Calculated properties

When B4 W1 (Immm, no. 71) ((001) biaxial strain, ε = -1.5%) is calculated with DFT (PBEsol), the lattice parameter a is 2.913 Å, the unit-cell parameter b is 4.877 Å, the unit-cell edge length c is 5.792 Å, the crystal density is 9.164 g/cm3, the average nearest-neighbour interatomic distance is 1.874 Å and the distance from boron to the closest atom in its first coordination shell is 1.792 Å. In experiments on unstrained B4 W1 (P63/mmc), the density is 10.158 g/cm³. When Ga1 H1 Si1 Sr1 (P3m1, no. 156) ((0001) biaxial strain, ε = +2%) is calculated with DFT (PBEsol), the lattice parameter a is 4.232 Å, the unit-cell edge length c is 4.756 Å, the crystal density is 4.196 g/cm3, the distance from strontium to the closest atom in its first coordination shell is 2.475 Å and the d_max from Sr to its first coordination shell is 2.475 Å. As measured, unstrained Ga1 H1 Si1 Sr1 (P3m1) has a = 4.188, c = 5.003 Å (diffraction). We ran DFT (PBEsol) on ordered Mg0.5Zn0.5O (P3m1, no. 156) ((0001) biaxial strain, ε = +1%) and found that its lattice parameter a is 3.298 Å, its unit-cell edge length c is 5.058 Å, its crystal density is 4.241 g/cm3, its average nearest-neighbour interatomic distance is 1.978 Å, its distance from zinc to the closest atom in its first coordination shell is 1.983 Å and its d_max from Zn to its first coordination shell is 1.987 Å. When anhydrite (CaSO4) (Cmcm) is calculated with DFT (r2SCAN), the lattice parameter a is 7.006 Å, the unit-cell parameter b is 6.204 Å and the unit-cell edge length c is 7.012 Å. As measured, it has a = 6.996 Å (295 K, Guinier X-ray powder diffraction, on the paper's own axes). We ran DFT (r2SCAN) on L10 AuCu (P4/mmm, no. 123) and found that its lattice parameter a is 2.852 Å, its unit-cell edge length c is 3.574 Å, its crystal density is 14.89 g/cm3 and its average nearest-neighbour interatomic distance is 2.694 Å. When AuCu (P4/mmm) is measured, a = 2.8, c = 3.67 Å (X-ray diffraction). When AuCu (tetra-auricupride, P4/mmm) is measured, the density is 15.03 g/cm³. When Si3 Ti2 Zr3 (P63/mcm, no. 193) is calculated with DFT (r2SCAN), the lattice parameter a is 7.793 Å and the unit-cell edge length c is 5.329 Å. When beta-La is calculated with DFT (PBEsol), the lattice parameter a is 5.134 Å, the crystal density is 6.818 g/cm3, the average nearest-neighbour interatomic distance is 3.630 Å and the average distance d_avg from La to the 12 nearest atoms is 3.630 Å. When it is measured, a = 5.29 Å (fcc, 298 K) and the density is 6.17 g/cm³ (β, 293 K). When diamond cubic Si (under 4 GPa) is calculated with DFT (PBEsol), the lattice parameter a is 5.362 Å, the crystal density is 2.421 g/cm3, the average nearest-neighbour interatomic distance is 2.322 Å, the distance from silicon to the closest atom in its first coordination shell is 2.322 Å, the d_max from Si to its first coordination shell is 2.322 Å and the volume change is -3.844 %. As measured, Si (Fd-3m) at ambient pressure has a density of 2.33 g/cm³ (bulk). As measured, Si (cubic (FCC lattice), Fd-3m) at ambient pressure has a = 5.431 Å. We ran DFT (r2SCAN) on cuprite-type Ag2O (under 6 GPa) and found that its lattice parameter a is 4.658 Å, its crystal density is 7.616 g/cm3, its average nearest-neighbour interatomic distance is 2.017 Å, its distance from silver to the closest atom in its first coordination shell is 2.017 Å, its d_max from Ag to its first coordination shell is 2.017 Å and its volume change is -5.938 %. When Ag2O (Pn-3m) at ambient pressure is measured, the density is 7.143 g/cm³. When Ag2O (cuprite type, Pn-3m) at ambient pressure is measured, a = 4.736 Å (298 K). When zincblende ZnTe is calculated with DFT (PBEsol), the lattice parameter a is 6.064 Å, the crystal density is 5.747 g/cm3 and the average nearest-neighbour interatomic distance is 2.626 Å. When it is measured, a = 6.103 Å (cubic) and the density is 5.7 g/cm³ (300 K). We ran DFT (LDA) on ordered Ge0.1Si0.9 (R3m, no. 160) and found that its lattice parameter a is 3.838 Å and its unit-cell edge length c is 46.98 Å. We ran DFT (PBEsol) on gamma-MoC and found that its lattice parameter a is 2.893 Å, its unit-cell edge length c is 2.807 Å, its crystal density is 8.809 g/cm3 and its average nearest-neighbour interatomic distance is 2.182 Å. Measurements on it find a = 2.896 Å (γ, hexagonal) and a density of 8.65 g/cm³ (γ, hexagonal).